Simulation summary

rev-vdW-DF2 predicts that CdZnIn4Sn2As8 (C2) has a mass per unit volume of 5.44 g/cm^3 and an energy relative to the most stable decomposition products of 4 meV atom⁻¹.
HISS+SOC predicts that MoCuZn (P4mm) (constrained to the MoIrZn lattice) has a density of states within about 0.2 eV of the Fermi energy of 0.300 states/eV per atom.
r²SCAN gives hexagonal WSi2 (uniaxial [1-100] strain of -0.5%) a volume per atom of 13.3 Å³ per atom. Experimentally, unstrained WSi2 (I4/mmm) has a volume of 13.48 Å³/atom (diffraction).
r²SCAN gives the MnSi2 (101) surface (P4/mmm) (top layer Si, then Mn) a scalar surface stress ½ Tr f (positive if tensile) of -1.2 N/m.
r²SCAN predicts that Cd3Zn5S5Se3 (P3m1) has a formation enthalpy of -0.86 eV per atom.
r²SCAN gives Li3P7 (P212121) an elastic stiffness constant C11 of 50.0 GPa, an elastic stiffness constant C12 of 20.6 GPa, an elastic stiffness constant C13 of 18.1 GPa, an elastic stiffness constant C22 of 38.8 GPa, an elastic stiffness constant C23 of 18.3 GPa and an elastic stiffness constant C33 of 37.3 GPa.
PBEsol+DMFT gives BaNiSe3 (P63/mmc) a maximum long-time d-shell magnetic moment in the paramagnetic phase of 0.138 μ_B, a largest instantaneous d-shell magnetic moment of 0.979 μ_B and a quasiparticle mass renormalisation of 1.135.
HSE06 predicts that Ta on W's site next to a vacancy of W in 2H-WS2 (P63/mmc) (remark: Ta_W–v_W(-3) may not be converged) has a charge-state transition level (3-/2-) referenced to the VBM of 1.29 eV and a charge-state transition level (3-/2-) under the CBM of 0.22 eV.
r²SCAN gives Ba2La2O5 (Pbam) a volume per atom of 20.2 Å³ per atom.
r2SCAN+rVV10 gives the F-43m GaAs(100)/F-43m AlAs(100) heterojunction, fit 2 (remark: this method missed its lab check) a conduction band offset of GaAs with respect to AlAs of -0.20 eV. Experiment gives the interface of GaAs with AlAs a conduction band offset of 0.29 eV (AlAs's edge is the higher, 300 K).
r²SCAN gives AgMg8Cd7Te16 (P-4) a volume per atom of 34.3 Å³ per atom.
r²SCAN gives Au2Zn2Sb (I4/mmm) a N(E_F) of 0.35 per eV per atom.